r2SCAN gives Sr2ZnGe2Si in P6_3/mmc a worst-axis ρ_0λ of 296 ×10⁻¹⁶ Ω m².
r2SCAN+rVV10 gives IrTeSe in P3m1 a first-neighbor distance r(Ir–Se) of 2.53 angstrom and a first-neighbor distance r(Ir–Te) of 2.62 angstrom.
PET-OMat-S (machine-learned potential) predicts that Y2IrNi3 in R-3m has a min. optical phonon freq. at Γ (imag. as negative) of 99.19 cm^-1.
r2SCAN predicts that K2CdP2O7 in C2/c has an average phonon frequency of the K atoms of 130 cm^-1, an average phonon frequency of the Cd atoms of 126 cm^-1, an average phonon frequency of the P atoms of 633 cm^-1 and an average phonon frequency of the O atoms of 491 cm^-1.
r2SCAN+rVV10 gives monoclinic HfZrO4(001) deposited on cubic TaN(100) (remark: carriers leaked into the film; an idealized interface; this method failed its lab check) a frozen-ion inverse interfacial capacitance of -3.0 m²/F and a clamped-ion equivalent oxide thickness change ΔEOT of -1.0 angstrom.
r2SCAN predicts that CuC2N8·H2O in C2/c has a volume of 10 Å3/atom. When CuC2N8·H2O (C2/c) is measured, the volume is 10.31 Å³/atom (153 K, diffraction).
r2SCAN+rVV10 predicts that RbCmSiS4 in Pnma has a number of electrons in occupied 4p states per Rb atom of 6.0, an occupied Rb 4p band center relative to the valence band maximum of -9.99 eV, a number of electrons in occupied 6d states per curium atom of 1.8, a number of electrons in occupied 5f states per curium atom of 7.1, a centroid of the occupied Cm 5f PDOS (VBM set to zero) of -2.22 eV and a number of electrons in occupied 3p states per Si atom of 2.2.
r2SCAN+D3(BJ) predicts that a ScPo(11-20) slab in P6_3/mmc (8.0 Å thick layer) has an E_surf of 0.6 J/m^2.
PET-MAD-S 1.6 (machine-learned potential) gives HfNbCN in P-6m2 a volume of 11 Å3/atom.
PBEsol gives Ca2AuO2Br in R-3m a bulk modulus of 63 GPa.
r2SCAN gives Zn4O3S in I-42m a high-frequency dielectric constant of 4.90, an ε_ionic of 4.85, a real part of the refractive index of 2.21, a birefringence of 0.033, a sub-bandgap reflectance of 0.143 and an electronic polarizability of 14.5 Å³ per formula unit.
HSE06 gives a La-for-Sr substitution in ordered Sr0.5Ca0.5O in I4_1/amd (remark: further charges may be stable) a (+1/0) level relative to the valence band maximum of 5.00 eV and a (+1/0) level's depth below the conduction band minimum of 0.02 eV.
r2SCAN gives Ra3In2MoO9 in P-3m1 a m_e* of 2.60 m_e.
Boltzmann equation in r2SCAN+U predicts that α-Cu(IO3)2 (remark: without scattering by spins) has a κ_L,max/κ_L,min at 300 K from the r²SCAN+U phonon BTE of 1.83, a minimum over directions of the lattice thermal conductivity κ_l at 300 K from Boltzmann transport using r2SCAN with a Hubbard U correction of 1.18 W/(m K), a r2SCAN+U BTE lattice thermal conductivity κ_lat at 300 K, averaged over x, y and z of 1.60 W/(m K) and a mean phonon thermal conductivity κ_ph at 300 K and 50 nm grain size calculated using r2SCAN with a Hubbard U correction of 1.2 W/(m K).
r2SCAN with HSE06 band edges gives a Fe-for-Ta substitution in weberite-type Y3TaO7 in C222_1 (at the chemical potential limit most favorable to the defect) (remark: further charges may be stable) a formation energy in the -1 charge state with the Fermi level at the valence band maximum of 2.70 eV, a formation energy in the -2 charge state with the Fermi level at the valence band maximum of 4.78 eV and a formation energy in the -3 charge state with the Fermi level at the valence band maximum of 8.76 eV.
HSE06 predicts that AcInO3 in Pnma has a theoretical E_g (direct) of 3.92 eV, a theoretical energy gap including spin-orbit interaction of 3.92 eV and a theoretical smallest direct gap including spin–orbit coupling (SOC) of 3.92 eV.